Calculated properties

Formula  Symmetry  Case  observed  Theory  Calculated band gap [eV]
PbCd<sub>3</sub>Cl<sub>8</sub>  R-3m  -  -  HSE06  4.03
GeP  I4mm  keeping the SnP lattice  unstrained GeP (C2/m): band gap = 0.9 eV  r2SCAN  0.00
BaSeO<sub>3</sub>  Pnma  -  -  r2SCAN  4.53
ZrNb<sub>3</sub>C<sub>4</sub>  R-3m  -  -  r2SCAN  0.00
WTeSe  P6<sub>3</sub>/mmc  disordered solid solution  -  HSE06  1.41
monoclinic Ga<sub>2</sub>S<sub>3</sub>  -  -  optical gap = 3.44 eV (α, monoclinic)  HSE06  2.95
(100) WCrB surface  Immm  7.6 Å thick  -  HISS  0.00
Ba<sub>3</sub>MoO<sub>6</sub>  R-3  -  -  LDA  2.32
Ag<sub>3</sub>Tl<sub>2</sub>BiO<sub>6</sub>  C2/m  (100)-plane biaxial strain: -0.8%  -  HSE06  2.10
WSe<sub>3</sub>  Pm-3m  (001)-plane biaxial strain: +0.8%  -  vdW-DF-cx  0.00
Al<sub>2</sub>SiO<sub>4</sub>F<sub>2</sub>  Pnma  -  -  GW (G0W0 from r²SCAN)  10.05
La<sub>2</sub>Pd<sub>2</sub>Ag  Cmmm  -  -  vdW-DF-cx  0.00
fluorite-type SiO<sub>2</sub>  Fm-3m  -  SiO2 (α-quartz, P3121): band gap = 8.9 eV  GW (G0W0 from PBEsol)  3.59
C<sub>8</sub>H<sub>12</sub>Ag<sub>2</sub>N<sub>4</sub>O<sub>6</sub>S  C2/c  -  -  HSE06  2.65
Y4GeBiSe2  Imma  at 0.5 GPa  -  PBEsol  0.00
HfFe<sub>3</sub>B<sub>2</sub>  P6/mmm  -  -  r2SCAN  0.00
ZnRh3  I4/mmm  -  -  HSE06  0.00
TiTlBr<sub>6</sub>  R-3  -  -  HSE06  0.00
CsCaHF<sub>2</sub>  P4/mmm  -  -  HISS  6.12
C<sub>2</sub>H<sub>2</sub>BClF<sub>3</sub>N  P-1  -  -  HSE06  6.26
Cd4SrO5  I4/m  -  -  DD-r²SCANH  2.21
PdAu  Pm-3m  -  -  r2SCAN  0.00
AgNpO<sub>2</sub>(SeO<sub>3</sub>)  P-1  -  -  HSE06  3.83
Cu2CoS3  Pmmn  -  -  HSE06  0.00